{"compound": "BaF8HfIn2", "space_group": "P2/m", "method": "r2SCAN meta-GGA", "ρ [g/cm^3]": 5.12}
{"compound": "AgBiTe2", "space_group": "R-3m", "experimental value": "AgBiTe2 (rocksalt (B1), Fm-3m): band gap 0.3 eV", "method": "HSE06 hybrid DFT", "calculated E_g [eV]": 0.29}
{"compound": "Pb7SnTe8", "space_group": "Fm-3m", "system": "(100) surface, ending in Pb3SnTe4 over Pb4Te4 and, on the other side, ending in Pb4Te4 over Pb3SnTe4", "method": "r2SCAN+rVV10", "average surface energy of the two slab faces [J/m2]": 0.34, "mean direction-averaged surface stress (tensile positive) [N/m]": 0.0}
{"compound": "GaNdO3", "space_group": "Pnma", "experimental value": "volume 11.44 Å³/atom (diffraction)", "method": "RPBE", "volume [Å³ per atom]": 12.3}